Computed values

C17H14S (No. 2) was studied in r2SCAN+rVV10, where its cell volume per atom equals 9.3 Å^3/atom.
MoTa5 (No. 123) was studied in PBEsol, where its cell volume per atom equals 17.2 Å^3/atom.
Within r2SCAN, LaN2 (C2/c) is found to have a cell volume per atom of 14.7 Å^3/atom.
Hf5In (Cmmm) was studied in MS-PBEl, where its cell volume per atom equals 21.6 Å^3/atom.
Hf2WIn (P4/mmm) was studied in r2SCAN, where its cell volume per atom equals 20.0 Å^3/atom.
AcOBr (P4/nmm) was studied in r2SCAN, where its cell volume per atom equals 23.5 Å^3/atom. Experiment gives it a volume of 22.62 Å³/atom (diffraction).
Within MACE-MPA-0 (machine-learned potential), Mn3Mg3Se2Te4 (No. 156) is found to have a cell volume per atom of 31.2 Å^3/atom.
NaNiIrO4 (Imma) was studied in r2SCAN+U, where its cell volume per atom equals 11.9 Å^3/atom.